Computed values

(001)-oriented CuKS surface (Pnma, No. 62), 6.2 Å thick | HISS | calculated band gap: 3.3 eV
Zn₂Au₆Mg (P3̄m1, No. 164) | HSE06 | calculated band gap: 0.0 eV
triclinic bikitaite (LiAlSi₂O₆·H₂O) | r2SCAN | calculated band gap: 5.7 eV
GaAl2N3 (Imm2), +1.5% uniaxial strain along [001], other dimensions held | r2SCAN | calculated band gap: 3.7 eV; vs experiment: GaAl2N3 (alloy, P63mc): band gap 4.87 eV (film, optical transmittance and reflectance)